Computed values

r2SCAN+U+rVV10 predicts that CsYVBr6 (P312) has a quadrupole coupling size (Br) of 87.4 MHz and a highest NQR line (Br) of 45.3 MHz. r2SCAN+rVV10 predicts that titanium ruthenium phosphide (TiRu2P3) (P21/m, #11) has a density of 6.75 g/cm³, an energy above competing phases of 123 meV/atom, a cohesive energy of 5.61 eV/atom and a states at Fermi level of 0.62 per eV per atom. r²SCAN gives Ca3Au8Si3 (C2/m) an elastic constant (C44) of 29.8 GPa, an elastic constant (C55) of 21.8 GPa, an elastic constant (C66) of 40.5 GPa, an elastic constant (C15) of -7.4 GPa, an elastic constant (C25) of -7.5 GPa and an elastic constant (C35) of 6.1 GPa. r2SCAN, for the best-conducting or the mean polarisation gives zirconium iron silicide (Zr3Fe4Si4) (Immm, #71) (remark: above a zero of ε1 at 0.33 eV that is too damped to count) an energy of the lowest plasmon for the best-conducting or the mean polarisation of 18.92 eV. r2SCAN+rVV10 with HSE06 band edges gives an Al(110) [Fm-3m] contact on PrScO3(100) [Pnma] (remark: this method failed a lab check: a barrier's change between two metals on one substrate; 4f levels left out) an electron barrier of 2.11 eV and a hole barrier of 3.96 eV. r²SCAN gives Hf3Mn2Rh intermetallic (P4/mmm, #123) a reflectance (450 nm) of 50 %, a reflectance (550 nm) of 50 %, a reflectance (633 nm) of 52 % and a reflectance (650 nm) of 52 %. HSE06 + SOC gives p-type transport in YPSe3S (P-1, #2) a highest power factor over relaxation time (300 K) of 10 ×10¹⁰ W/(m K² s), a highest power factor over relaxation time (600 K) of 24 ×10¹⁰ W/(m K² s) and a highest power factor over relaxation time (900 K) of 35 ×10¹⁰ W/(m K² s). r²SCAN gives barium silver zirconium fluoride (BaAgZrF7) (Pnma, #62) an electrons per atom (filled shells, Ag 4d) of 10, a band centre from the valence band top (filled shells, Ag 4d) of -0.41 eV, an electrons per atom (filled shells, Ba 5p) of 6.0, a band centre from the valence band top (filled shells, Ba 5p) of -10.89 eV, an electrons per atom (filled shells, Zr 4d) of 1.5 and a band centre from the valence band top (filled shells, Zr 4d) of -5.15 eV. r²SCAN gives iridium zirconium silicide (Ir2ZrSi) (Cmcm, #63) a states at Fermi level with spin-orbit coupling of 0.57 per eV per atom and a cohesive energy with spin-orbit coupling of 6.75 eV/atom. HSE06 gives CdC2O2N2H6I2 (P-1, #2) a computed band gap of 4.03 eV. rigid-ion Morse (force field) gives delafossite CuAlO2 (R-3m, #166) ((10-10) in-plane biaxial strain of +3%) a volume of 10.3 Å³/atom. When unstrained CuAlO2 (R-3m) is measured, the volume is 10.04 Å³/atom (diffraction). r²SCAN gives TaPd5Cu2 (I4/mmm) a states at the Fermi level of 0.31 per eV per atom.